Laboratory data

composition, source, cell volume V [Å³]
"CsCoPO4 (P21/c, 56 atoms per cell, diffraction)", measured, 936.8
"CsCoCl3 (hexagonal, CsNiCl3 type, P63/mmc, Z = 2)", measured, 270
"NiS (β, NiAs type, P63/mmc, Z = 2, powder, quenched from 485 °C, Guinier X-ray diffraction)", measured, 54.78
"CuAlSe2 (I-42d, 16 atoms per cell, powder)", measured, 342.6
"Rb2CoF4 (K2NiF4 type, I4/mmm, Z = 2)", measured, 233.7
"Li8Zn2Ge3 (R3c, hexagonal axes, Z = 6, diffraction)", measured, 1209
"C6H7O6NS2 (P-1, Z = 2, 120 K, diffraction)", measured, 471.4
"Nb5Ge3 (W5Si3 type, I4/mcm, Z = 4)", measured, 529.5
"CuS (covellite type (B18), P63/mmc, Z = 6)", measured, 203.8
"Tb2Ti2O7 (cubic pyrochlore, Fd-3m, Z = 8, single crystal, 289 K, neutron Larmor diffraction)", measured, 1046
"TaS2 (α, CdI2 type, P-3m1, Z = 1)", measured, 56.95
"CaAl2Si2H4O10 (Cmcm, 76 atoms per cell, 295 K, diffraction)", measured, 674.8
"Y2C3 (I-43d, 40 atoms per cell)", measured, 558.3
"Ca3Fe2(SiO4)3 (andradite, Ia-3d, Z = 8)", measured, 1749
"Ba2LaTaCu2O8 (P4/mmm, 14 atoms per cell, diffraction)", measured, 189.7
"Fe3Sn (P63/mmc, 8 atoms per cell, powder XRD)", measured, 112.4
"CrO2 (P42/mnm, Z = 2)", measured, 56.93
"Ge (P43212, 12 atoms per cell, diffraction)", measured, 245.5
"NiAsS (P213, 12 atoms per cell)", measured, 183.7
"Cs8Ga5H15 (Fd-3, Z = 8, 298 K, diffraction)", measured, 5192
"Fe4As2O11 (P-1, 17 atoms per cell, diffraction)", measured, 188.3
"Hf2Fe (Fd-3m, Z = 32)", measured, 1758
"H7C5SN3 (P21/c, Z = 4, 153 K, diffraction)", measured, 649.2
"BaBi2Ta2O9 (Aurivillius, m = 2, I4/mmm, 28 atoms per cell, 298 K, powder diffraction refinement)", measured, 394.5
"Hf5Ge3 (hexagonal, P63/mcm, Z = 2)", measured, 297.4
"LaNi5 (CaCu5 type, P6/mmm, 6 atoms per cell, powder, refined composition La0.98Ni5.03, neutron diffraction)", measured, 86.79